[PET-OMat-S (machine-learned potential)] B1 strontium monoselenide, under 2 GPa: average volume per atom = 29.9 A^3/atom; vs expt.: SrSe (Fm-3m) at ambient pressure: volume 30.23 Å³/atom (diffraction)
[r2SCAN+rVV10] RbSbO2 (C2/c): average volume per atom = 20.2 A^3/atom
[r2SCAN+rVV10] tetragonal La2InTe4 (I-42d, No. 122): average volume per atom = 32.4 A^3/atom
[DFT-PBE] tetragonal TiNbC2 (P4/mmm, No. 123): average volume per atom = 10.8 A^3/atom
[DFT-PBE] triclinic NaMnF4 (P-1, No. 2): average volume per atom = 14.4 A^3/atom; vs expt.: NaMnF4 (P21/c): volume 12.78 Å³/atom (diffraction)
[DFT-PBEsol] NaBaSb6 (Fm-3m): average volume per atom = 27.8 A^3/atom
[DFT (r2SCAN)] cubic Mn2RuGe (F-43m, No. 216): average volume per atom = 13.5 A^3/atom
[DFT (r2SCAN)] MgZnO2 (P4/mmm), +2.4% biaxial strain in the (110) plane: average volume per atom = 9.8 A^3/atom
[DFT (r2SCAN)] face-centered cubic platinum, ε_biax = +2.4% in the (001) plane: average volume per atom = 15.5 A^3/atom; vs expt.: unstrained Pt (Fm-3m): volume 15.08 Å³/atom (diffraction)
[DFT (LDA)] Al2NP (R3m), -2.4% biaxial strain in the (0001) plane: average volume per atom = 14.2 A^3/atom
[SCAN] trigonal CaMg2As2 (P-3m1, No. 164): average volume per atom = 23.3 A^3/atom; vs expt.: volume 23.26 Å³/atom (diffraction)
[optB86b-vdW] tetragonal TaWTe (P4/nmm, No. 129): average volume per atom = 20.6 A^3/atom
[DFT (r2SCAN)] tetragonal ReGa2Ge (P4_2nm, No. 102): average volume per atom = 18.2 A^3/atom
[DFT (r2SCAN)] orthorhombic Na2TiWO4 (Pmma, No. 51): average volume per atom = 10.2 A^3/atom
[DFT (r2SCAN)] cubic Sr2CrVO6 (Fm-3m, No. 225): average volume per atom = 11.3 A^3/atom
[DFT (r2SCAN)] BaSrIr4Ge4 (P4/mmm), no spin: average volume per atom = 20.2 A^3/atom
[r2SCAN+rVV10] triclinic Tl4TeO5 (P-1, No. 2): average volume per atom = 18.0 A^3/atom
[DFT (r2SCAN)] Ho2AlSn2 (P4/mbm): average volume per atom = 24.7 A^3/atom
[DFT (r2SCAN)] triclinic NaNdTi2O6 (P-1, No. 2): average volume per atom = 11.4 A^3/atom
[DFT (r2SCAN)] ScVC2 (P63/mmc): average volume per atom = 10.6 A^3/atom
[r2SCAN+rVV10] rhombohedral Tl2CuIrCl6 (R3, No. 146): average volume per atom = 23.8 A^3/atom
[PET-OMat-S (machine-learned potential)] tetragonal B2AsBi (P-4m2, No. 115): average volume per atom = 17.3 A^3/atom
[DFT (r2SCAN)] orthorhombic Sr2MnAlO5 (Pmc2_1, No. 26): average volume per atom = 13.1 A^3/atom
[SevenNet-0 (machine-learned potential)] fluorite-type PtAl2 (Fm-3m): average volume per atom = 17.5 A^3/atom; vs expt.: volume 17.20 Å³/atom (diffraction)
[MACE-MPA-0 (machine-learned potential)] alpha-germanium(II) telluride (R3m, No. 160), ε_biax = +1% in the (0001) plane: average volume per atom = 28.8 A^3/atom; vs expt.: unstrained GeTe (Fm-3m): volume 26.81 Å³/atom (diffraction)
[DFT-PBEsol] tetragonal IrAgCu2 (P4/mmm, No. 123): average volume per atom = 13.3 A^3/atom
[r2SCAN+rVV10] cubic NaLuOsH6 (F-43m, No. 216): average volume per atom = 9.1 A^3/atom
[GFN1-xTB (tight binding)] InAlP2 (P3m1), +0.8% biaxial strain in the (0001) plane: average volume per atom = 24.1 A^3/atom
[r2SCAN+rVV10] monoclinic iridium diboride (C2/m, No. 12): average volume per atom = 9.4 A^3/atom
[DFT-PBE] Cs2AuSn2 (I-4): average volume per atom = 46.5 A^3/atom
[r2SCAN+D4] RhO(OH) (R3m): average volume per atom = 9.2 A^3/atom
[hybrid DFT (HSE06)] trigonal SrZn2Sb2 (P-3m1, No. 164): average volume per atom = 27.5 A^3/atom; vs expt.: volume 27.06 Å³/atom (diffraction)